First-principles data

| crystal | space group | case | method | remark | result |
|---|---|---|---|---|---|
| AgPSe4 | C2/c | - | r²SCAN+rVV10 | - | energy above the convex hull 99 meV per atom; E_coh 2.92 eV/atom; volumetric mass density 4.57 g/cm3 |
| MgBeAlF7 | No. 14 | - | a hybrid's calculation of manganese's light (HSE06 ΔSCF on r²SCAN+U's structure, scaled to measurement) | - | Mn²⁺ emission energy 2.42 eV |
| Zr3VC4 | No. 65 | - | DFT-HSE06 | - | average DOS within approximately ±0.2 eV of the Fermi level 0.232 states/eV per atom; arithmetic mean of the Voigt and Reuss shear moduli 190.8 GPa; Young's modulus E in the Hill approximation 458.0 GPa; Poisson's ratio from the Hill-averaged bulk and shear moduli 0.200; longitudinal sound velocity vl (polycrystalline) 8.810 km/s; transverse elastic wave velocity in the polycrystal 5.395 km/s |
| La4ZnAg2Ga | R-3m | R-3m order with 50% unlike pairs | PET-OMAD-S (machine-learned potential) | - | energy relative to the R-3m ordering with 100% unlike pairs -11.90 meV per atom |
| CrNiB3 | No. 63 | (100) slab, terminated by CrNiB3 over CrNiB3 | DFT-r2SCAN | - | directionally averaged tensile surface stress -0.4 N/m |
| In4BiSb3S4 | No. 1 | - | r²SCAN+D3(BJ) | - | volumetric mass density 5.410 g/cm3; ⟨dNN⟩ 2.633 Å; a 6.452 Å; lattice parameter b 8.018 Å; unit-cell edge length c 8.111 Å; mean separation ⟨d⟩ between antimony and its 3 closest neighbors 2.853 Å |
| CaAu2(SO4)4 | C2/m | - | DFT-r2SCAN | - | electronic contribution to the dielectric constant 3.13; lattice contribution to the permittivity ε_latt 3.25; RI 1.77; birefringence Δn 0.445; electronic zero-frequency reflectivity R(0) 0.077; electronic contribution to the polarizability 32.7 Å³ per formula unit |
| Cu2Al3 | No. 164 | uniaxial strain ε = +2% along [11-20] | EAM (force field) | without LO-TO splitting | maximum zone-center phonon frequency (no LO-TO splitting) 402 cm-1 |
| CsNb4Br11 | Pmma | Se on Br's site, site 4j at 0.09 0.5 0.22 | r²SCAN+rVV10 with HSE06 band edges | - | charge-state transition level (+/0) referenced to the VBM 0.06 eV; charge-state transition level (+/0) under the CBM 1.03 eV; charge-state transition level (0/-) referenced to the VBM 0.89 eV; charge-state transition level (0/-) under the CBM 0.20 eV |
| ZnMo2O4 | Fd-3m | (110) surface, ending in half a plane of MoO2 over ZnMoO2, MoO2 and ZnMoO2 | r²SCAN+U | - | Δz of surface Mo (positive away from the slab center) 0.26 Å |
| Ag2USb2S6 | No. 12 | - | DFT-r2SCAN | - | dNN(Ag–S) 2.61 Å; dNN(Sb–S) 2.63 Å; dNN(U–S) 2.66 Å |
| Tl3FeI5 | No. 28 | - | r²SCAN+U+rVV10 | - | bulk elastic modulus 19 GPa |